{"formula": "Ca₂YSbO₆", "sg": "R3", "xc": "r2SCAN", "ordinary refractive index": 1.917, "refractive index for light polarized along the c axis": 1.891}
{"formula": "Ag3SF", "sg": "R3", "xc": "r2SCAN", "ordinary refractive index": 2.554, "refractive index for light polarized along the c axis": 2.536}
{"formula": "Ba₂TiSi₂O₈", "sg": "P4bm", "xc": "r2SCAN", "ordinary refractive index": 1.788, "refractive index for light polarized along the c axis": 1.758, "measured": "refractive index = 1.775 (at 589 nm, in the basal plane), refractive index = 1.765 (fresnoite, single crystal, at 589 nm, along c)"}
{"formula": "CdS", "sg": "P6₃mc", "xc": "r2SCAN", "ordinary refractive index": 2.335, "refractive index for light polarized along the c axis": 2.338, "measured": "CdS (hexagonal (6mm), P63mc): refractive index = 2.493 (at 600 nm, in the basal plane); CdS (phase not stated): refractive index = 2.34 (single crystal, at 225.4 nm, along c, uniaxial (hexagonal) crystal)"}